Simulation summary

| formula | symmetry | case | method | remark | result | experiment |
|---|---|---|---|---|---|---|
| Cr(N2H5)2(SO4)2 | No. 2 | - | HSE06 hybrid DFT | - | electronic permittivity 2.58; refractive index 1.61; birefringence 0.033; reflectance below the gap 0.054; electronic polarisability 17.5 Å³ per formula unit | - |
| YNi5 | No. 191 | - | r²SCAN with spin–orbit coupling | - | orbital moments (spins along c, Y) -0.003 μB | - |
| MoO3-II | - | holmium-for-molybdenum substitution | HSE06 hybrid DFT | - | zero phonon line (hole capture at charge -1) 2.31 eV; mean phonon energy (hole capture at charge -1) 53 meV | - |
| Sr2CuGe2Si | Fmmm | - | r2SCAN meta-GGA | - | elastic constant (C44) 36.7 GPa; elastic constant (C55) 62.7 GPa; elastic constant (C66) 37.0 GPa | - |
| Ca2La6CoRu | Fm-3m | - | r2SCAN meta-GGA | - | unscreened plasma energy of free electrons 2.58 eV; lowest plasmon 9.84 eV; plasmonic quality −ε1/ε2 at 633 nm 0.11; sunlight absorbed by an opaque piece 40 %; daylight through a 10 nm film 29 %; mean interband ε2 from 800 to 2500 nm 39 | - |
| Ru3Ir | No. 194 | (10-11) facet | r2SCAN meta-GGA | - | work function 4.61 eV | - |
| Cs3AuO | No. 194 | - | r²SCAN+rVV10 | - | quadrupole coupling size (O) 0.953 MHz; highest NQR line (O) 0.286 MHz | - |
| ordered Ga0.5Al0.5P | No. 115 | - | r²SCAN with spin–orbit coupling | - | undoped conductivity over relaxation time (a, 900 K) 0.00012 ×10¹⁸ per Ω m s; undoped conductivity over relaxation time (c, 900 K) 0.00013 ×10¹⁸ per Ω m s | - |
| BaTiRuP2 | I-4m2 | - | r2SCAN meta-GGA | - | unscreened plasma energy of free electrons 3.60 eV; least unscreened plasma energy over polarisations 1.76 eV; lowest plasmon 12.78 eV; sunlight absorbed by an opaque piece 55 %; daylight through a 10 nm film 39 %; width of hyperbolic range 0.12 eV | - |
| NbS2 | No. 166 | at 0.5 GPa | DFT-LDA | without LO-TO splitting | highest zone-center phonon frequency 412 cm⁻¹ | NbS2 (3-layer polytype, R3m) at ambient pressure: highest zone-centre phonon 450 cm⁻¹ (Raman spectroscopy) |
| tetradymite-type Sb2SeTe2 | - | +4.5% shear strain between [1-100] and [0001] | optPBE-vdW | - | lowest optical phonon at the zone centre (negative if imaginary) 40.49 cm⁻¹ | - |
| CeBr4 | No. 12 | - | r²SCAN+rVV10 | - | volume 33.8 Å³ per atom | - |
| Co3Ni | P63/mmc | - | r2SCAN meta-GGA | - | density 9.24 g/cm³; cohesive energy 4.70 eV/atom; states at Fermi level 0.50 per eV per atom | - |
| Sr3PdCu | No. 11 | - | r2SCAN meta-GGA | - | reflectance (450 nm) 43 %; reflectance (550 nm) 50 %; reflectance (633 nm) 57 %; reflectance (650 nm) 57 % | - |
| Pt3AuZn2 | No. 123 | - | r2SCAN meta-GGA | - | colour CIELAB (L*) 82; colour CIELAB (a*) -1; colour CIELAB (b*) 6; colour CIELAB (C*) 6 | - |
| InAl5 | No. 123 | germanium-for-aluminum substitution (site 1 of 3), 1 in 20 | MS-PBEl | - | substitution energy 0.14 eV | - |
| ordered NbW1.5Mo1.5 | No. 71 | - | r2SCAN meta-GGA | - | plasma frequency 6.96 eV; rms Fermi velocity 8.41 ×10⁵ m/s; resistivity times mean free path 9.15 ×10⁻¹⁶ Ω m²; lowest plasma frequency 6.54 eV; highest plasma frequency 7.16 eV; resistivity times mean free path along best axis 8.70 ×10⁻¹⁶ Ω m² | - |
| KAs4O6I | P6/mmm | - | r²SCAN+rVV10 shifted to the HSE06 gap | - | refractive index at 589 nm (across c) 2.18; refractive index at 589 nm (along c) 2.00 | - |
| PuBr3·6H2O | No. 13 | - | r²SCAN+rVV10 | - | volume 12.3 Å³ per atom | volume 12.68 Å³/atom (141 K, diffraction) |
| MnRhTeO6 | No. 163 | - | r²SCAN+U | - | vibrational free energy (50 K) 70 meV/atom; vibrational free energy (100 K) 69 meV/atom; vibrational free energy (200 K) 61 meV/atom; vibrational free energy (298 K) 46 meV/atom; vibrational free energy (600 K) -34 meV/atom; vibrational free energy (1000 K) -196 meV/atom | - |
| NiPbF6 | No. 148 | - | DFT (PBEsol) | - | formation energy -1.83 eV per atom | - |
| delafossite PdCoO2 | R-3m | - | optB88-vdW | - | volume 10.6 Å³ per atom | - |
| CaTe (100) [Fm-3m] with an InAs (110) [F-43m] overlayer | - | - | r²SCAN+rVV10 with HSE06 band edges | - | valence offset (film less substrate) 0.107 eV; conduction offset (film less substrate) -1.63 eV | - |
| Ag2CuAu9 | C2/m | -0.75% biaxial strain in the (100) plane | HSE06 hybrid DFT | - | volume 17.0 Å³ per atom | - |
| ferroelectric orthorhombic HfO2 | - | magnesium-for-hafnium substitution complexed with a missing oxygen atom | HSE06 hybrid DFT | - | binding energy (positive if they attract) (Fermi level at mid-gap) 1.59 eV | - |
| Ba6RhP2Br3 | C2/m | - | r²SCAN with spin–orbit coupling | - | valence spin splitting 0.00 meV; valence spin splitting coefficient α 0.00 eV Å; conduction spin splitting 0.00 meV; conduction spin splitting coefficient α 0.00 eV Å | - |
| Ta2MoCo | No. 123 | - | vdW-DF-cx | - | density of states within about 0.2 eV of the Fermi level 0.800 states/eV per atom; mean Fermi velocity 3.326 10⁵ m/s | - |
| Zr2N2S (0001) [P63/mmc] on YCuO2 (11-20) [P63/mmc] | - | - | r²SCAN+rVV10 | - | work of separation 1.48 J/m²; shortest distance across 2.13 Å; interface dipole 2.02 eV | - |
| Zr6CBr12 | R-3 | - | r²SCAN+rVV10 shifted to the HSE06 gap | - | refractive index at long wavelengths 2.94; electronic permittivity 8.62; refractive index at 589 nm 2.54; birefringence at long wavelengths 0.015; birefringence at 589 nm 0.313; onset of direct absorption at 1 per μm 0.93 eV | - |
| CrNiP | No. 62 | - | r2SCAN meta-GGA | - | states at the Fermi level per eV per atom of its element (Cr 3d) 0.23; states at the Fermi level per eV per atom of its element (Ni 3d) 0.093; states at the Fermi level per eV per atom of its element (P 3p) 0.080 | - |
| NH4PbI3 | No. 62 | - | r²SCAN shifted to the HSE06 gap with spin–orbit coupling | - | refractive index at long wavelengths 2.30; electronic permittivity 5.28; refractive index at 589 nm 2.55; birefringence at long wavelengths 0.072; birefringence at 589 nm 0.114; onset of direct absorption at 1 per μm 2.48 eV | - |
| Sn3(PO4)2 | No. 15 | - | r²SCAN with spin–orbit coupling | - | valence spin splitting 0.00 meV; valence spin splitting coefficient α 0.00 eV Å; conduction spin splitting 0.00 meV; conduction spin splitting coefficient α 0.00 eV Å | - |